First-principles data

According to PBEsol+DMFT at 600 K with a fixed double counting, paramagnetic, Mo9Co7N16 [P-3m1] (double counting: fixed, kelvin: 600) has an E_g (DMFT, paramagnetic) of 0.0 eV, a largest dynamically screened local magnetic moment along a single axis in the paramagnetic phase (DMFT) of 2.0 μB and a maximum root-mean-square z component of the instantaneous local moment in DMFT of 2.21 μB.
According to DFT (PBEsol), zincblende boron phosphide [F-43m] (uniaxial [110] strain of -1.5%, laterally clamped) has a nearest-neighbor distance averaged over all atoms of 1.942 Å, a minimum distance from P to its nearest neighbors of 1.942 Å and a longest P–X distance (X = first-shell neighbor) of 1.954 Å.
According to DFT (PBEsol), Cd2IrLa [Cmcm] has a transport spin polarization (negative if minority spins dominate) of 0.0 %.
At the HSE06 hybrid DFT level, RbBi2F7 [C2] shows a total magnetic moment per atom of 0.00 μB per atom.
When Pt (Fm-3m) is measured, the volume is 15.08 Å³/atom (diffraction). At the GFN1-xTB (tight binding) level, Pt [Fm-3m] shows an atomic volume of 17.3 Å³/atom.
According to r2SCAN+U, VCsF3 [P6_3/mmc] has an atomic volume of 18.4 Å³/atom.
According to r2SCAN+rVV10, HfZrSiBr2 [P3m1] has a solar absorptance of a flat surface of 57 %, a −ε′/ε″ (633 nm) of 0.00 and a R(633 nm) of 24 %.
According to r2SCAN meta-GGA, K3MnH5 [I4/mcm] has a crystallographic density D_x of 1.79 g/cm³ and an E_coh of 2.18 eV/atom.
At the HSE06@PBE level, GaIn2P2As [I-4m2] shows a calculated E_gap of 1.13 eV.
According to rev-vdW-DF2, Cs2NaGaP2 [Ibam] has a total magnetic moment per atom of 0.00 μB per atom.
When MgNaAs (P4/nmm) is measured, the volume is 23.26 Å³/atom (diffraction). According to r2SCAN+rVV10, MgNaAs [P4/nmm] has an atomic volume of 22.6 Å³/atom.
At the DFT (PBE) level, K4SnTe4 [P-421c] shows a crystallographic density D_x of 3.27 g/cm³, a signed distance to the hull of all other phases (positive above) of 3 meV/atom and an E_coh of 2.65 eV/atom.
In the lab, As2Se2S (amorphous) shows an optical gap of 1.62 eV (298 K, photon energy where absorption coefficient is about 8 cm-1, optical transmission). At the HSE06+D3 level, As2Se2S [Cc] shows a calculated E_gap of 1.28 eV.
According to r2SCAN+rVV10, SrSe2C2N2 [C2/c] has an atomic volume of 20.2 Å³/atom.
According to a learned potential, on slabs that it relaxed and DFT didn't, ZnIr3 [I4/mmm] has a weighted surface energy ⟨γ⟩ from the Wulff construction (slabs optimised with an ML potential, not with DFT) of 2.62 J/m2, a Wulff area fraction of the main facet family from slabs relaxed with a machine-learning potential but not with DFT of 70 %, a flatness of the equilibrium crystal shape from slabs relaxed with a machine-learning potential rather than DFT of 1, an elongation of the equilibrium crystal shape from slabs relaxed with a machine-learned potential rather than DFT of 1.03 and a sphericity Ψ of the Wulff construction from slabs optimized with a machine-learned interatomic potential and not with DFT of 0.92.
According to r2SCAN meta-GGA, PdFe2Ge [P4/mmm] has a degree of spin polarization of the current of 54 %, a smallest principal plasma frequency of 5.26 eV, an ω_p (maximum over directions) of 6.08 eV, a ρ × λ of 9.2 10⁻¹⁶ Ω m², a resistivity–mean free path product along the most favorable axis of 8.6 10⁻¹⁶ Ω m² and a ρλ along the worst axis of 10.7 10⁻¹⁶ Ω m².
According to PET-OMAD-S+D3(BJ) (machine-learned potential), a 2D sheet of BiSbS3 [R3m] (3L) has a cleavage energy E_cl of 0.57 J/m2.
According to time-dependent LDA, BeMgCl4 [Cmcm] has an energy of the dominant peak in the electron energy-loss spectrum from time-dependent DFT of 21.2 eV.
At the DFT (PBE) level, AlInScN3 [P3m1] (ε_[0001] = +3%, uniaxial) shows an elastic strain energy of 11.93 meV/atom and a uniaxial tensile stress (negative in compression) of 11.51 GPa.
According to r2SCAN meta-GGA, HfAcF7 [R3] has an enthalpy of formation of -4.25 eV/atom.
According to r2SCAN+D4, N2S4HO4 [P-1] has an enthalpy of formation of -0.49 eV/atom.
At the PBEsol+DMFT at 600 K, paramagnetic level, C14 Laves phase Cr2Ti shows a DMFT quasiparticle mass enhancement m*/m_b of 1.2, a DMFT Sommerfeld coefficient per mole of formula units of 4.9 mJ/(mol K²), an instantaneous local moment from dynamical mean-field theory of 1.98 μB, a long-time local moment from DMFT of 0.1 μB and an E_g (DMFT, paramagnetic) of 0.0 eV.
According to r2SCAN meta-GGA, CdLiCsSe2 [I-4m2] has a crystallographic density D_x of 4.74 g/cm³, a signed distance to the hull of all other phases (positive above) of -39 meV/atom and an E_coh of 2.93 eV/atom.
In the lab, TiRu (Pm-3m) shows a formation enthalpy of -154 kJ/mol (by calorimetry). According to optB88-vdW, B2 TiRu [Pm-3m] has an enthalpy of formation of -0.79 eV/atom.